Computed values

| Compound | Symmetry | Case | experimental value | Method | Remark | Result |
|---|---|---|---|---|---|---|
| AlNiTa4 | I422 | - | - | GGA-PBEsol | - | density of states within about 0.2 eV of the Fermi level 0.954 states/eV per atom; shear modulus (Hill average) 54.80 GPa; Young's modulus (Hill average) 151.0 GPa; elastic constant C11 290.8 GPa; elastic constant C12 175.5 GPa; elastic constant C13 157.5 GPa |
| Pd12MnMg3 | P4/mmm | - | - | r2SCAN with spin–orbit coupling | - | magnetic anisotropy constant -0.11 MJ/m³; magnetic anisotropy energy -0.17 meV per magnetic atom; spin magnetisation 0.25 T |
| YLaTe2 | R-3m | - | - | r2SCAN+rVV10 | - | mean Bader charge (La) 1.43 e; mean Bader charge (Y) 1.67 e; mean Bader charge (Te) -1.55 e |
| AgSbTe3 | C2 | - | - | HSE06+D3 | - | volume 28 Å³/atom |
| AlN | - | Li_Al–Y_Al complex | - | HSE06 | the host may rearrange around Li_Al–Y_Al(+1) | net spin moment (charge +1) 1 μB |
| ordered Mg0.2Zn0.8O | P3m1 | - | Mg0.2Zn0.8O (wurtzite, P63mc): band gap = 3.58 eV (film, 300 K, UV-Vis transmittance and reflectance) | an optimally tuned hybrid with spin-orbit coupling | - | computed band gap 4.1 eV |
| glassy gallium magnesium indium tin oxide (Mg/(Ga+Mg+In+Sn) = 0.29, In/(Ga+Mg+In+Sn) = 0.28, Sn/(Ga+Mg+In+Sn) = 0.06) | - | - | - | r²SCAN | a learned potential made the glass | static dielectric constant 12.884 |
| GaHg2NaS4 | I-42m | - | - | AM05 | - | computed band gap 0.8 eV |
| PtSnS2Te2 | P2/m | - | - | rev-vdW-DF2 | - | volume 25 Å³/atom |
| RhNiCo2W2 | C2 | - | - | SG4 | - | density of states within about 0.2 eV of the Fermi level 1.057 states/eV per atom |
| Ni2Y2Te | P-6m2 | +2% (0001) biaxial strain, out-of-plane dimension fixed | - | GGA-PBEsol | - | density of states within about 0.2 eV of the Fermi level 1.202 states/eV per atom; energy relative to the unstrained cell 9.329 meV/atom; mean in-plane stress, positive in tension 3.427 GPa |
| PbCuCe | P6_3/mmc | - | - | LDA+U | - | net moment 0.3 μB/atom |
| Al3Pd2Sc3Si | P-62m | - | - | r²SCAN | - | states at the Fermi level per eV per atom of its element (Sc 3d) 0.51; states at the Fermi level per eV per atom of its element (Pd 4d) 0.097; states at the Fermi level per eV per atom of its element (Al 3p) 0.21; states at the Fermi level per eV per atom of its element (Si 3p) 0.081 |
| AlSr2O3Cl | P4/nmm | - | - | r2SCAN shifted to the HSE06 gap | - | refractive index at long wavelengths 1.79; electronic permittivity 3.21; refractive index at 589 nm 1.81; birefringence at long wavelengths 0.016; birefringence at 589 nm 0.018; Abbe number 55 |
| KIF2 | P6_3/mmc | -3% equibiaxial strain in (10-10) | - | HSEsol | - | lowest optical phonon at the zone centre (negative if imaginary) -35.61 cm⁻¹ |
| MnCuSr2O3S | P4/nmm | - | - | r²SCAN | - | electrons per atom (filled shells, S 3p) 5.2; band centre from the Fermi level (filled shells, S 3p) -3.91 eV |
| Zn3CaO4 | R3m | - | - | r²SCAN | - | mean electron mass 0.25 m_e |
| Y8Ge3BiTe4 | R-3m | - | - | r2SCAN+rVV10 | - | wavelength (dip in reflectance) 420 nm; reflectance (dip in reflectance) 32 % |
| AlLiPo2 | I-42d | - | - | r2SCAN+rVV10 shifted to the HSE06 gap | - | computed onset above band gap 0.18 eV; onset of direct absorption at 10 per μm 2.89 eV; direct absorption at 589 nm 0.51 per μm; efficiency of an ideal solar cell 0.5 μm thick by direct absorption 17.9 % |
| CdAl2SeS3 | P1 | - | - | r²SCAN | - | mean Bader charge (Cd) 0.93 e; mean Bader charge (Al) 2.32 e; mean Bader charge (Se) -1.31 e; mean Bader charge (S) -1.42 e |
| BaNi2P4 | P6222 | - | - | r²SCAN | - | density 5.13 g/cm³; cohesive energy 4.26 eV/atom; states at Fermi level 0.478 per eV per atom |
| ScSr3P3 | P2_1/c | H_i defect, at the defect's most favorable μ limit | - | r2SCAN+rVV10 with HSE06 band edges | - | formation energy with Fermi level in mid gap 1.21 eV |
| Sr2TiO3F2 | P4/nmm | Sr vacancy, site 2c at 0.25 0.25 0.4 | - | HSE06 | - | transition level above valence band (-1/-2) 0.68 eV; transition level below conduction band (-1/-2) 3.28 eV |
| CdCs2Ge4 | Fddd | - | - | r²SCAN | - | net moment 0.0 μB/atom |
| Zn2MoTi3 | P4/mmm | - | - | r²SCAN | - | energy of formation -0.2 eV/atom |
| Mg2BeS3 | Cc | - | - | HSE06 | - | lattice constant a 6.570 Å; lattice constant b 11.55 Å; lattice constant c 6.497 Å; density 2.180 g/cm³; mean distance to the nearest neighbour 2.228 Å; β of the conventional cell 108.0 ° |
| In2V3TiC2 | P3m1 | - | - | r²SCAN | - | log moment slope with log volume 14.1; hydrostatic bulk modulus 139 GPa |
| CuScCaTe3 | P2_1/m | - | - | GGA-PBEsol | - | volume 26 Å³/atom |
| GaCdPdBa | R3m | - | - | r2SCAN+SOC | - | density of states within about 0.2 eV of the Fermi level 0.574 states/eV per atom; mean Fermi velocity 5.079 10⁵ m/s |
| PuY2Tl3S6 | C2/m | - | - | r2SCAN+rVV10 | - | sizes of spin moments (with spin-orbit coupling, Pu) 4.52 μB |
| In3ScY2Se6 | C2/m | - | - | r2SCAN+rVV10 | - | isochoric specific heat at 298 K 0.279 J/(g K) |
| Sn3Ag2Ba3 | Cmcm | - | - | r²SCAN | - | plasma frequency 2.17 eV; rms Fermi velocity 3.00 ×10⁵ m/s; resistivity times mean free path 34.5 ×10⁻¹⁶ Ω m²; lowest plasma frequency 1.41 eV; highest plasma frequency 2.90 eV; resistivity times mean free path along best axis 22.1 ×10⁻¹⁶ Ω m² |